Calculated properties

| Compound | Space group | Case | Functional | Remark | Result | observed |
|---|---|---|---|---|---|---|
| a-Si0.42Al0.23Ba0.23Sr0.12O0.7N0.55 | - | - | r²SCAN+rVV10 | a learned potential made the glass | vibrational entropy at 300 K 2.18 k_B per atom; zero-point energy 84.8 meV/atom | - |
| CaMgAgZn2 | Imm2 | - | r2SCAN | - | energy above hull 70 meV/atom; cohesive energy 2.13 eV/atom; states at Fermi level 0.50 per eV per atom; unenhanced Sommerfeld coefficient 5.85 mJ/(mol K²); density 4.84 g/cm³ | - |
| Ba2AuBi3 | Pmm2 | - | r²SCAN+rVV10 | - | energy above hull 98 meV/atom; cohesive energy 3.42 eV/atom; states at Fermi level 0.38 per eV per atom; unenhanced Sommerfeld coefficient 5.40 mJ/(mol K²); density 8.40 g/cm³; formation energy with spin-orbit coupling -0.766 eV/atom | - |
| Cr5SnSe8 | Cm | - | r2SCAN | - | energy above hull 45 meV/atom; cohesive energy 3.65 eV/atom; states at Fermi level 0.23 per eV per atom; unenhanced Sommerfeld coefficient 7.4 mJ/(mol K²); density 5.45 g/cm³; formation energy with spin-orbit coupling -0.729 eV/atom | - |
| Ti5Co3 | P4/mmm | - | r2SCAN | - | energy above hull 10 meV/atom; cohesive energy 5.00 eV/atom; states at Fermi level 0.65 per eV per atom; unenhanced Sommerfeld coefficient 12.16 mJ/(mol K²); density 6.09 g/cm³ | - |
| Gd3CuGeS7 | P63 | - | r2SCAN | - | vibrational entropy (50 K) 40 J/(mol K); vibrational entropy (100 K) 122 J/(mol K); vibrational entropy (200 K) 268 J/(mol K); vibrational entropy (298 K) 372 J/(mol K); vibrational entropy (600 K) 571 J/(mol K); vibrational entropy (1000 K) 721 J/(mol K) | - |
| Ni2Ge2TeSe | P2_1 | on the lattice of Pt2Ge2TeSe | PBEsol+DMFT | - | electronic heat capacity coefficient γ 4.848 mJ/(mol K²) | - |
| Y7S | Cmcm | - | r2SCAN | - | energy above hull 99 meV/atom; cohesive energy 4.44 eV/atom; states at Fermi level 0.64 per eV per atom; unenhanced Sommerfeld coefficient 12.08 mJ/(mol K²); density 4.55 g/cm³ | - |
| Ta5V | P4/mmm | - | PBEsol+DMFT | - | electronic heat capacity coefficient γ 24.132 mJ/(mol K²) | - |
| CaNi4Si6(001) slab | I-42m | 12.6 Å film | PBEsol+DMFT | - | electronic heat capacity coefficient γ 11.07 mJ/(mol K²) | - |
| Mn3Ni2RhAs3 | Amm2 | - | r2SCAN | - | energy above hull 14 meV/atom; cohesive energy 4.11 eV/atom; states at Fermi level 0.38 per eV per atom; unenhanced Sommerfeld coefficient 8.01 mJ/(mol K²); density 7.97 g/cm³ | - |
| anti-CdI2-type dititanium monoxide (Ti2O) | P-3m1 | - | r2SCAN | - | heat capacity at constant pressure at 300 K 63.3 J/(mol K); specific heat at 300 K 0.567 J/(g K); electrons part of heat capacity 0.6 J/(mol K) | - |
| PdTe (palladium monotelluride) | R-3m | - | PBEsol+DMFT | - | electronic heat capacity coefficient γ 2.418 mJ/(mol K²) | PdTe (P63/mmc): Sommerfeld coefficient 6.3 mJ/(mol K²) (below 10 K, from the heat capacity, on a polycrystal) |
| ZnScGaO4 | R3m | - | r2SCAN | - | vibrational entropy (50 K) 6.3 J/(mol K); vibrational entropy (100 K) 27.3 J/(mol K); vibrational entropy (200 K) 80.5 J/(mol K); vibrational entropy (298 K) 128.1 J/(mol K); vibrational entropy (600 K) 233.1 J/(mol K); vibrational entropy (1000 K) 318.5 J/(mol K) | - |
| CaCo2Sn2 | I4/mmm | - | PBEsol+DMFT | - | electronic heat capacity coefficient γ 9.040 mJ/(mol K²) | - |
| CrAg2Au8 | P-1 | - | r2SCAN | - | energy above hull 19 meV/atom; cohesive energy 3.38 eV/atom; states at Fermi level 0.29 per eV per atom; unenhanced Sommerfeld coefficient 7.6 mJ/(mol K²); density 16.09 g/cm³; formation energy with spin-orbit coupling -0.056 eV/atom | - |
| HfPt2Zn | I4/mmm | - | r2SCAN | - | energy above hull 21 meV/atom; cohesive energy 5.77 eV/atom; states at Fermi level 0.09 per eV per atom; unenhanced Sommerfeld coefficient 0.80 mJ/(mol K²); density 16.57 g/cm³; formation energy with spin-orbit coupling -0.957 eV/atom | - |
| HfNi15Zn4 | P4/mmm | - | r2SCAN | - | energy above hull 23 meV/atom; cohesive energy 4.28 eV/atom; states at Fermi level 0.61 per eV per atom; unenhanced Sommerfeld coefficient 28.6 mJ/(mol K²); density 9.66 g/cm³; formation energy with spin-orbit coupling -0.179 eV/atom | - |
| IrCuO3 | C2/m | - | PBEsol+DMFT | - | electronic heat capacity coefficient γ 15.345 mJ/(mol K²) | - |
| Cr3Al8 | C2/m | - | r2SCAN | - | energy above hull 40 meV/atom; cohesive energy 3.73 eV/atom; states at Fermi level 0.37 per eV per atom; unenhanced Sommerfeld coefficient 9.5 mJ/(mol K²); density 3.79 g/cm³ | - |
| Hf2CoB2 | Cmmm | - | r2SCAN | - | energy above hull 57 meV/atom; cohesive energy 6.72 eV/atom; states at Fermi level 0.36 per eV per atom; unenhanced Sommerfeld coefficient 4.25 mJ/(mol K²); density 11.69 g/cm³; formation energy with spin-orbit coupling -0.752 eV/atom | - |
| HfZrMoPd | F-43m | - | r2SCAN | - | energy above hull 56 meV/atom; cohesive energy 5.82 eV/atom; states at Fermi level 0.42 per eV per atom; unenhanced Sommerfeld coefficient 3.92 mJ/(mol K²); density 10.84 g/cm³; formation energy with spin-orbit coupling -0.377 eV/atom | - |
| a-(TiO2)0.675(Nb2O5)0.25(HfO2)0.075 | - | - | r²SCAN+rVV10 | a learned potential made the glass | vibrational entropy at 300 K 2.18 k_B per atom; zero-point energy 73.3 meV/atom | - |
| Er2Mo2C3 | C2/m | - | r2SCAN | - | energy above hull 0.0 meV/atom; states at Fermi level 0.22 per eV per atom; unenhanced Sommerfeld coefficient 3.57 mJ/(mol K²); density 9.24 g/cm³ | - |